Computed values

## LiAlF4 [Pnc2, no. 30]
DFT-r2SCAN results
bulk modulus B_0: 76 GPa

## GaAlP2 [P3m1], neutral Al vacancy, 36-atom cell
DFT-r2SCAN results
remark: doubtful: the moment doesn't fit the electron count, so bands are partly filled on this k-mesh
cell spin magnetic moment: 1.222 μ_B
maximum site-projected spin moment: 0.274 μ_B

## Me2Sn(NMe2)(NEt2) at 200 °C
B3LYP-D3(BJ) saddle energies with OrbMol vibrations in transition-state theory and a hole-coating simulation results
common logarithm of the pressure–time product needed to coat the hole, in Pa·s: 1.52

## LuNiAl [Pnma]
DFT-r2SCAN results
mass density: 8.50 g/cm3
formation energy ΔE_cp relative to the most competing phases: -14 meV/atom
energy of cohesion: 4.83 eV/atom
total DOS at the Fermi energy: 0.42 per eV per atom

## HfSnS2Se2 [P2/m, no. 10], free-standing 2D crystal, 3-layer
PBE+D3(BJ) results
cleaving energy: 0.38 J/m²

## MgAlBO4 [Pnma, no. 62]
r2SCAN+rVV10 results
atomic volume: 8.6 Å³/atom
expt.: volume = 8.66 Å³/atom (diffraction)

## RbAuH2 [P63/mmc, no. 194]
DFT-HSE06 results
calculated band gap: 3.91 eV

## Np2GeSe [R-3m, no. 166]
DFT-r2SCAN results
mass density: 9.63 g/cm3
total DOS at the Fermi energy: 0.29 per eV per atom

## Cu3Si5P8 [P-4, no. 81]
DFT-r2SCAN results
atomic volume: 17.8 Å³/atom

## LuOs3Be2 [P6/mmm, no. 191]
a learned potential, which relaxed it where DFT didn't results
MLIP-relaxed volume: 14.40 Å³/atom
MLFF formation energy at the MLFF-optimized geometry: -0.120 eV/atom
MLIP hull distance at the MLIP-optimized geometry: 208 meV/atom

## NaFe3O5 [C2/m, no. 12]
DFT-r2SCAN results
mass density: 4.60 g/cm3
formation energy ΔE_cp relative to the most competing phases: 48 meV/atom
energy of cohesion: 4.94 eV/atom

## Li4MgS3 [P-43m, no. 215]
DFT-HSE06 results
calculated direct band gap: 2.15 eV